DFT results

We ran PBEsol on AgZn$_{2}$Lu$_{3}$Li$_{3}$ (space group P$\bar{6}$2m, no. 189) and found that its volume is 19.7 Å³/atom.

When B2 RuTi (uniaxial strain ε = -3% along [111]) is calculated with PBEsol, the volume is 14.0 Å³/atom. Measurements on unstrained RuTi (Pm-3m) find a volume of 14.47 Å³/atom (diffraction).

We ran r2SCAN on Zn$_{4}$Au$_{4}$LuYMg$_{2}$ (space group P2/c, no. 13) ((2+2) SL) and found that its volume is 18.6 Å³/atom.

When TaCu$_{3}$S$_{3}$Te (space group R3m, no. 160) is calculated with BEEF-vdW, the volume is 23.1 Å³/atom.

When Au$_{2}$AgPd$_{6}$ (space group C2/m, no. 12) is calculated with r2SCAN, the volume is 15.7 Å³/atom.

When Cd$_{2}$CaK$_{2}$O$_{4}$ (space group C2/m, no. 12) is calculated with r2SCAN, the volume is 17.6 Å³/atom.

We ran PBEsol on PbCsGeO$_{3}$F (space group P$\bar{6}$m2, no. 187) and found that its volume is 20.8 Å³/atom.

When Pd$_{3}$SrSi$_{2}$ (space group Imma, no. 74) is calculated with r2SCAN, the volume is 17.5 Å³/atom.

When CsScAsO4F (space group Pna21) is calculated with HSEsol, the volume is 16.6 Å³/atom.

When C$_{2}$CuN$_{2}$Se$_{2}$ (space group C2/m, no. 12) (under 2 GPa) is calculated with HSE06+D3(BJ) (remark: doubtful), the volume is 16.4 Å³/atom.

We ran r2SCAN+U on FeCoCuF$_{6}$ (space group P4$_{2}$nm, no. 102) and found that its volume is 11.7 Å³/atom.

We ran r2SCAN on In$_{3}$RhLa$_{2}$ (space group Pmm2, no. 25) and found that its volume is 26.9 Å³/atom.